Ca3RuGa3Ge2 (space group No. 189); r²SCAN; elastic constant (C11): 100 GPa; elastic constant (C12): 44.1 GPa; elastic constant (C13): 56.0 GPa; elastic constant (C33): 136 GPa; elastic constant (C44): 56.5 GPa
Cs2RbRuF6 (space group No. 225); r²SCAN; energy above hull: 0.0 meV/atom; cohesive energy: 4.00 eV/atom; density: 4.69 g/cm³
Fm-3m SrS(100) on Pm-3m BaZrO3(100), fit 2; r2SCAN+rVV10 with HSE06 band edges; valence offset (film less substrate): 1.33 eV; conduction offset (film less substrate): 0.0682 eV
β-sodium metagallate, holes; r2SCAN + SOC; Seebeck coefficient at 600 K (doping 1e+18 per cm³): 828 μV/K; Seebeck coefficient at 600 K (doping 1e+19 per cm³): 630 μV/K; Seebeck coefficient at 600 K (doping 1e+20 per cm³): 433 μV/K; Seebeck coefficient at 600 K (doping 1e+21 per cm³): 242 μV/K
LiCl(100)/PtS(110), coincidence cell 3; r2SCAN+rVV10; work of separation: 0.428 J/m²; shortest distance across: 2.40 Å; interface dipole: -1.48 eV
Y6GaSi2 (space group No. 189); r²SCAN; bulk modulus: 66 GPa
C12H20N6O8S2Zn (space group C2/m); r2SCAN+rVV10; quadrupole coupling size (S): 35.6 MHz; highest NQR line (S): 17.8 MHz
Sc2MgPt (space group No. 123); r²SCAN; electrons per atom (filled shells, Sc 3d): 1.9; band centre from the Fermi level (filled shells, Sc 3d): -2.00 eV; electrons per atom (filled shells, Pt 5d): 9.0; band centre from the Fermi level (filled shells, Pt 5d): -3.84 eV
Ni3Sn (space group No. 139), -3% biaxial strain in (110), no Poisson relaxation; PET-MAD-S 1.6 (machine-learned potential); energy relative to the unstrained cell: 29.41 meV/atom; mean in-plane stress, positive in tension: -13.63 GPa
tetraphosphorus trisulfide (space group No. 62); r2SCAN+rVV10; hole mass (along b): 2.4 m_e; hole mass (along c): 3.9 m_e; hole mass (along a): 5.5 m_e
CdInNpCl6 (space group No. 163); r2SCAN+U; formation energy: -1.70 eV/atom
La2Sc4As2S (space group No. 8); HSE12s; density of states within about 0.2 eV of the Fermi level: 0.670 states/eV per atom
Sr2Cu3As4 (space group No. 115); r²SCAN; reflectance (450 nm): 40 %; reflectance (550 nm): 41 %; reflectance (633 nm): 44 %; reflectance (650 nm): 43 %
C18H24F12N8NiP2 (space group No. 2); HSE06; theoretical least direct gap: 4.28 eV; theoretical band gap with spin-orbit coupling: 4.25 eV
BaLa2ScO5 (space group Immm); r²SCAN; states at the Fermi level per eV per atom of its element (Ba 5d): 0.43; states at the Fermi level per eV per atom of its element (La 5d): 0.28; states at the Fermi level per eV per atom of its element (La 4f): 0.057; states at the Fermi level per eV per atom of its element (Sc 3d): 0.049; states at the Fermi level per eV per atom of its element (O 2p): 0.029
ceria (ceric oxide), uniaxially strained by +1.6% along [110]; PET-OMat-S (machine-learned potential); volume: 13.7 Å³/atom; vs measured: unstrained CeO2 (Fm-3m): volume = 13.20 Å³/atom (diffraction)